formula & symmetry & experimental value & theory & result \\
\hline
MnIr$_4$Al$_3$ & Pmmm & - & r2SCAN meta-GGA & largest magnetic moment from the spin density integrated over an atomic sphere 3.79 μ_B \\
TiCo4Zn3 & I4/mmm & - & r2SCAN meta-GGA & largest magnetic moment from the spin density integrated over an atomic sphere 1.32 μ_B; energy difference E$_{non}$-AM − E$_{AM}$ between the most stable non-altermagnetic and altermagnetic orders -29 meV per magnetic atom \\
Co$_6$ZnIn$_5$ & Cmmm & - & r2SCAN meta-GGA & largest magnetic moment from the spin density integrated over an atomic sphere 1.45 μ_B; energy difference E$_{non}$-AM − E$_{AM}$ between the most stable non-altermagnetic and altermagnetic orders -54 meV per magnetic atom \\
spinel ZnFe$_2$O$_4$ & Fd-3m & ordered moment 3 μB (single crystal, for Fe, 6 K, single-crystal neutron diffraction) & r2SCAN+U & largest magnetic moment from the spin density integrated over an atomic sphere 4.01 μ_B; energy difference E$_{non}$-AM − E$_{AM}$ between the most stable non-altermagnetic and altermagnetic orders -15 meV per magnetic atom \\
BaFeN$_2$ & C2/c & - & r2SCAN meta-GGA & largest magnetic moment from the spin density integrated over an atomic sphere 2.00 μ_B \\
CaMg14MnO16 & P4/mmm & - & r2SCAN+U & largest magnetic moment from the spin density integrated over an atomic sphere 4.18 μ_B \\
Ti$_4$Pt$_2$In$_5$ & P2/m & - & r2SCAN meta-GGA & largest magnetic moment from the spin density integrated over an atomic sphere 0.60 μ_B \\
LaCo$_2$SbN & Cmcm & - & r2SCAN meta-GGA & largest magnetic moment from the spin density integrated over an atomic sphere 1.20 μ_B; average spin splitting within 1 eV below the valence band maximum 0.041 eV; average spin splitting in the lowest 1 eV of unoccupied states 0.073 eV; largest transport spin polarization 9 %; energy difference E$_{non}$-AM − E$_{AM}$ between the most stable non-altermagnetic and altermagnetic orders 3.4 meV per magnetic atom \\
Sc$_2$MnB$_6$ & Pbam & - & r2SCAN meta-GGA & largest magnetic moment from the spin density integrated over an atomic sphere 1.62 μ_B; energy difference E$_{non}$-AM − E$_{AM}$ between the most stable non-altermagnetic and altermagnetic orders -34 meV per magnetic atom \\
Li3Mg2ReO6 & C2/m & - & r2SCAN meta-GGA & largest magnetic moment from the spin density integrated over an atomic sphere 0.91 μ_B \\
Y$_4$Al$_2$S & C2/m & - & r2SCAN meta-GGA & largest magnetic moment from the spin density integrated over an atomic sphere 0.11 μ_B \\
La$_2$Cu$_2$O$_5$ & P-1 & - & r2SCAN+U & largest magnetic moment from the spin density integrated over an atomic sphere 0.63 μ_B \\
Mg2MnO4 & Cmmm & - & r2SCAN+U & largest magnetic moment from the spin density integrated over an atomic sphere 2.66 μ_B \\
FeAu$_8$ & I4/mmm & - & r2SCAN meta-GGA & largest magnetic moment from the spin density integrated over an atomic sphere 3.31 μ_B \\
SnVO(PO$_4$) & P-1 & - & r2SCAN+U & largest magnetic moment from the spin density integrated over an atomic sphere 1.53 μ_B \\
Sc$_3$Zr$_3$MnBi$_2$ & P-62m & - & r2SCAN meta-GGA & largest magnetic moment from the spin density integrated over an atomic sphere 2.99 μ_B \\
VCrRhIr & Pmmm & - & r2SCAN meta-GGA & largest magnetic moment from the spin density integrated over an atomic sphere 2.65 μ_B \\
ZnMo$_2$O$_4$ & P-1 & - & r2SCAN+U & largest magnetic moment from the spin density integrated over an atomic sphere 1.69 μ_B \\
CeNpO2Te & I4mm & - & r2SCAN meta-GGA & largest magnetic moment from the spin density integrated over an atomic sphere 3.31 μ_B \\